Simulation summary

r2SCAN predicts that a free-standing 2D crystal of monoclinic Zr₃Se₄Te₂ (C2/m) (1 monolayer) has a VBM depth below vacuum of 5.23 eV.
r2SCAN predicts that MgIn2GeN4 (I-42m) (-1.5% biaxial strain in the (100) plane, other dimensions held) has a frequency of the lowest Γ-point optical mode (negative values denote imaginary frequencies) of 144.9 cm-1.
r2SCAN gives rhombohedral Ti₄Ni₃Ga (R-3m) a shear modulus of 35.5 GPa, a Young's modulus of 98.9 GPa, a Poisson's ratio of 0.39, a ρ_calc of 6.49 g cm⁻³, a bulk modulus of elasticity of 154 GPa and a universal elastic anisotropy index of 0.69.
RPBE gives PtAs2 (Pa-3) a c33 of 274 GPa, a c44 of 64.1 GPa and a c66 of 64.1 GPa.
r2SCAN predicts that tetragonal Mn₆Ga₂C (P4/mmm) has a maximum local moment m_max of 3.84 μB, a magnetisation μ_0M of 0.49 T, an absolute spin polarisation at the Fermi level of 17 % and an E(lowest non-FM order) − E(FM) of -78 meV per magnetic atom.
r2SCAN+rVV10 gives triclinic C₁₈H₂₆N₄NiO₄ (P-1) a nearest-neighbour H–C distance of 1.08 Å, a nearest-neighbour C–O distance of 1.26 Å, a nearest-neighbour N–C distance of 1.35 Å and a nearest-neighbour N–Ni distance of 2.06 Å.
AMSET (on r2SCAN's bands) predicts that Sc2Se2S (Fddd) (light: lamp, lifetime: 1, gap: HSE06, bands: semilocal) has a μ_e in the photovoltaic cell of 60.8 cm²/(V s) and a hole mobility in the cell of 60.8 cm²/(V s).
r2SCAN predicts that corundum-type Ti₂O₃ (R-3c) has a net magnetic moment μ of 0.00 μB/atom.
r2SCAN+rVV10 with HSE06 band edges gives a tin substitutional on bismuth (SnBi) in orthorhombic BiInS₃ (Pnma) (remark: further charges may be stable) an ε(+/-) − E_v of 1.10 eV and an E_c − ε(+/-) of 1.07 eV.
r2SCAN gives monoclinic Y₃Zn₂Si₄ (C2/m) an ε″ (interband, 3 eV) of 12 and an ε″ (interband, 5 eV) of 10.
a hybrid's calculation of manganese's light (HSE06 ΔSCF on r2SCAN+U's structure, scaled to measurement) gives rhombohedral Mg₄TeSe₃ (R3m) an E_em(Mn²⁺) of 2.22 eV.
HSE06 gives trigonal TlScMo₂O₈ (P-3m1) a theoretical min. direct gap of 4.84 eV, a theoretical E_g (with SOC) of 4.79 eV and a theoretical minimum vertical band gap in the presence of SOC of 4.83 eV.
r2SCAN predicts that tetragonal HfTi₂Rh (P4/mmm) has a reflectivity for light of wavelength 450 nm of 49 %, a reflectivity for light of wavelength 550 nm of 58 %, a reflectivity for light of wavelength 633 nm of 60 % and a reflectivity for light of wavelength 650 nm of 60 %.
r2SCAN gives the (11-20) surface plane of rhombohedral CaPd₆TiSe₂S₆ (R-3) a surface energy γ of 0.57 J m⁻².
r2SCAN+rVV10 with HSE06 band edges gives a film of CsCl-type NdZn(111) on rhombohedral LiRhO₂(0001) (remark: this method failed a lab check: a barrier's change between two metals on one substrate; 4f levels left out) an n-SBH of 0.564 eV and a p-SBH of 2.82 eV.
r2SCAN+rVV10 gives Ba6BiSb2I3 (C2/m) an average QTAIM charge of Ba of 1.34 e, an average QTAIM charge of Bi of -1.80 e, an average QTAIM charge of Sb of -1.86 e and an average QTAIM charge of I of -0.85 e.
r2SCAN predicts that the (10-11) surface of SrPd2Cu3 (P6/mmm) (ending in half a plane of Pd over Cu) has an E_vac − E_F of 4.22 eV.
r2SCAN predicts that monoclinic Cu₅Sn₄ (P2₁/c) has a total DOS at the Fermi energy calculated with SOC of 0.32 per eV per atom.
r2SCAN+rVV10 gives orthorhombic TiS₅ (Cmcm) an ε″ (interband, 0.5 eV) of 16, an ε″ (interband, 0.75 eV) of 12, an ε″ (interband, 1 eV) of 12, an ε″ (interband, 1.25 eV) of 12, an ε″ (interband, 1.5 eV) of 14 and an ε″ (interband, 2 eV) of 10.
PBEsol predicts that tetragonal GaAlN₂ (P4/mmm) (under uniaxial strain of +3% in the [100] direction) (remark: without LO-TO splitting) has a highest Γ-point phonon frequency of 661 cm-1.
PBEsol gives trigonal Nb₃Mn₅Co₃Zn (P3m1) (uniaxial strain ∥ [0001]: +1.5%, transverse dimensions constant) an average DOS within approximately ±0.4 eV of the Fermi level of 1.185 states/eV per atom, a spin polarisation in the vicinity of the Fermi level of -3.90 %, a largest local spin magnetic moment μ_spin of 0.785 μB, a strain energy of 3.174 meV/atom and a stress along the uniaxial loading direction (positive for tension) of 5.539 GPa.
r2SCAN predicts that tetragonal Na₄IrO₄ (I4/m) has an average second-order on-site IFC of Na atoms of 64 N/m, an average second-order on-site IFC of Ir atoms of 518 N/m and an average second-order on-site IFC of O atoms of 188 N/m.
r2SCAN+U predicts that monoclinic Na₂MnRuO₆ (P2₁/c) has an electronic DOS at the Fermi energy of 0.34 per eV per atom.
vdW-DF2 gives orthorhombic ScRu₂CP (Cmcm) (remark: doubtful: it includes the strain energy of another functional's geometry) a formation energy per atom of -0.48 eV/atom.
r2SCAN+rVV10 predicts that Mn2RhTe6 (P-31m) has a nearest-neighbour Rh–Te distance of 2.66 Å and a nearest-neighbour Mn–Te distance of 2.70 Å.
r2SCAN+rVV10 gives monolayer SnS on PdTe2 an ideal work of separation (unrelaxed) of 0.396 J m⁻², an interface distance d of 3.13 Å, a contact work function of 4.81 eV and a vacuum-level shift ΔE_vac upon sheet adsorption of -0.425 eV.
r2SCAN with HSE06 band edges predicts that a lanthanum substitutional on calcium (LaCa) in monoclinic Ca(SCN)₂ (C2/c) (host decomposition products as atomic reservoirs) (remark: further charges may be stable) has a defect formation energy at the valence band maximum (q = +1) of -1.25 eV, a defect formation energy at the valence band maximum (q = 0) of 2.23 eV, a defect formation energy at the valence band maximum (q = -1) of 5.57 eV and a defect formation energy at the valence band maximum (q = -2) of 10.62 eV.
HSE06 + spin-orbit coupling predicts that electrons in InSiP3 (Pnma) has a maximum power factor divided by relaxation time at 300 K of 12 ×10¹⁰ W/(m K² s), a maximum power factor divided by relaxation time at 600 K of 34 ×10¹⁰ W/(m K² s) and a maximum power factor divided by relaxation time at 900 K of 55 ×10¹⁰ W/(m K² s).
PBEsol gives hexagonal La₂Cu₂SbP (P-6m2) a Debye temperature (elastic) of 321.6 K.
r2SCAN + spin-orbit coupling gives free carriers (electrons) in monoclinic Sr₂PtHfO₆ (C2/m) a S (300 K, doping 1e+18 cm⁻³) of -598 uV/K, a S (300 K, doping 1e+19 cm⁻³) of -402 uV/K, a S (300 K, doping 1e+20 cm⁻³) of -214 uV/K and a S (300 K, doping 1e+21 cm⁻³) of -64 uV/K.
HSE06 with r2SCAN's spin-orbit shift predicts that a bilayer with GaTe on top of SnS₂ has a theoretical band gap E_g of the bottom layer of 2.457 eV and a theoretical band gap E_g of the top layer of 2.105 eV.
r2SCAN gives monoclinic TmNbO₄ (C2/c) a vibrational Helmholtz free energy at 50 K of 68 meV/atom, a vibrational Helmholtz free energy at 100 K of 67 meV/atom, a vibrational Helmholtz free energy at 200 K of 57 meV/atom, a vibrational Helmholtz free energy at 298 K of 41 meV/atom, a vibrational Helmholtz free energy at 600 K of -46 meV/atom and a vibrational Helmholtz free energy at 1000 K of -216 meV/atom.